Simulation summary

Mg3HgO4 (space group Cmmm) by GW (G0W0 from r2SCAN) → quasiparticle weight at valence top 0.76, quasiparticle weight at conduction bottom 0.82
NaBeAs (space group P63/mmc), 300 K by DFT (r2SCAN) → lattice thermal conductivity 10 W/(m K), isotopically pure lattice thermal conductivity 10 W/(m K), lattice thermal conductivity in 100 nm grains 7.3 W/(m K), lattice thermal diffusivity 5.5 mm²/s, isochoric heat capacity 1.88 MJ/(m³ K), heat capacity weighted anharmonic linewidth percent of frequency 1.2
FrAuBr2Cl (space group I4/mmm) by hybrid DFT (HSE06) → calculated band gap 0.85 eV
In0.5Al0.3125Ga0.1875P/AlAs0.8125P0.1875 on GaAs(001) by HSE06 + spin-orbit coupling → hole barrier from the first layer into the second -0.034 eV, calculated first layer's gap 2.198 eV, calculated second layer's gap 1.959 eV
Sc6RhO12 (space group R-3) by DFT (r2SCAN) → electron mass (in the ab plane) 11 m_e, electron mass (along c) 16 m_e
crystalline HfC on top of a-HfO2, with 4.5 O/nm² at the interface by DFT (r2SCAN) (remark: a learned potential made the glass; this method failed its lab check) → effective work function 3.553 eV
Sc2PdGe2 (space group P4/mbm) by DFT (r2SCAN) → interband ε2 (3 eV) 11, interband ε2 (5 eV) 9.8
SrPdIrO6 (space group P-31c), 300 K by DFT (r2SCAN) → frequency below which heat is carried in 100 nm grains (50%) 72 cm-1, frequency below which heat is carried in 100 nm grains (90%) 197 cm-1
Ba2GeS4 (space group Pnma), self-trapped electron by r2SCAN+rVV10 (remark: The perfect crystal gains by a distortion that a defect or a carrier set off in another calculation, so it is probably unstable at 0 K, and these numbers are for the undistorted form) → trapping energy 0.47 eV, level below conduction band 1.72 eV, distortion energy 1.25 eV, hopping barrier 0.32 eV
c-Zr3N4 (space group I-43d), Al-for-Zr substitution by DD-RSH-CAM → transition level above valence band (+1/-1) 0.21 eV, transition level below conduction band (+1/-1) 1.23 eV
W6PdIr (space group Pm-3) by vdW-DF-C09 → energy of formation 0.09 eV per atom
V8CdIr7 (space group I4mm), dopant pair: middle by TM (remark: doubtful: it includes the strain energy of another functional's geometry) → interaction energy of the pair (negative for attraction) 0.299 eV
rock salt ScAs (space group Fm-3m) by r2SCAN+rVV10 → volume 20.3 Å³ per atom [experiment: volume 20.39 Å³/atom (diffraction)]
Sr2Pt4Sb3As (space group P-4m2) by DFT (r2SCAN) → width of hyperbolic range 0.00 eV, mean interband ε2 from 800 to 2500 nm 33
La3NiAg (space group C2/m) by DFT (r2SCAN) → electrons per atom (filled shells, Ag 4d) 9.7, band centre from the Fermi level (filled shells, Ag 4d) -4.99 eV
Mg2Zn3Se3Te2 (space group R3m) by SevenNet-0 (machine-learned potential) → lowest optical phonon at the zone centre (negative if imaginary) 30.50 cm⁻¹
Ba2Ca2Sb2O (space group I4/mmm) by DFT (PBEsol) (remark: without LO-TO splitting) → top optical phonon 284 cm⁻¹
OsSi2 (space group C2/m), (10-1) surface by DFT (r2SCAN) → work function 4.82 eV
CsAgZnSe2 (space group I-4m2) by hybrid DFT (HSE06) → lattice constant a 4.307 Å, lattice constant c 14.94 Å, density 5.560 g/cm³, mean distance to the nearest neighbour 2.868 Å, mean distance from Zn to its 8 nearest neighbours 2.846 Å
UNi5 (space group F-43m), (111) plane strained biaxially by +3% by LDA+SOC → volume 12.4 Å³ per atom
Cr3Fe2Pt (space group P3m1) by SCAN (remark: doubtful) → net moment 1.42 μB per atom
Cs3AsTe4 (space group Pnma), (100) surface by r2SCAN+rVV10 (remark: perhaps lowered by a distortion) → surface energy 0.30 J/m²
ordered PtS0.5Se0.5 (space group P-4m2), -3% axial strain in the [110] direction by DFT (PBEsol) → lowest optical phonon at the zone centre (negative if imaginary) 95.98 cm⁻¹
Cs3LiTi7O16 (space group P1), H at an interstitial site by r2SCAN with HSE06 band edges → zero phonon line (hole capture at charge 0) 3.75 eV, relaxation energy (hole capture at charge 0) 0.89 eV, mean phonon energy (hole capture at charge 0) 85 meV, lower bound on the Huang Rhys factor (hole capture at charge 0) 10.5, classical barrier to nonradiative capture (hole capture at charge 0) 2.31 eV, emission peak if radiative (hole capture at charge 0) 2.86 eV
VMo4Si3, (101) film, with a thickness of about 11 Å, orientation given in the ordered crystal's own axes by HISS → density of states within about 0.2 eV of the Fermi level 0.512 states/eV per atom
Mg3Pd2Sn3 (space group Cmcm) by DFT (r2SCAN) → permittivity at 633 nm (ε1) -5.4, permittivity at 633 nm (ε2) 20
CsIn5Bi2 (space group P3m1) by TASK (remark: doubtful) → density of states within about 0.2 eV of the Fermi level 0.438 states/eV per atom
Fe9Co4 (space group I4/m), double counting: fixed, bands: r2scan, kelvin: 600 by r2SCAN+DMFT at 600 K with a fixed double counting, paramagnetic → paramagnet's gap by DMFT 0.0 eV, paramagnet's largest lasting local moment along one axis by DMFT 2.29 μB, largest instantaneous local moment along one axis by DMFT 2.60 μB
Nb2NiPd (space group P4/mmm) by DFT (r2SCAN) → unscreened plasma energy of free electrons 6.35 eV, lowest plasmon 14.23 eV, plasmonic quality −ε1/ε2 at 633 nm 0.65, sunlight absorbed by an opaque piece 32 %, daylight through a 10 nm film 22 %, width of hyperbolic range 0.00 eV
K7CaGd2B15O30 (space group R32) by DFT (r2SCAN) → other spins edge below the valence band top 0.11 eV, other spins edge above the conduction band bottom 0.00 eV
Li2WO4 (space group R-3) by hybrid DFT (HSE06) → calculated least direct gap 6.83 eV, calculated band gap with spin-orbit coupling 6.74 eV, calculated least direct gap with spin-orbit coupling 6.79 eV [experiment: optical gap 3.5 eV (indirect allowed Tauc fit, UV-Vis Kubelka-Munk Tauc plot)]
Ta2O5 (space group Cm), H at an interstitial site, in the growth environment that most promotes this defect by r2SCAN with HSE06 band edges (remark: further charges may be stable) → formation energy with Fermi level at valence band top (charge +1) -2.46 eV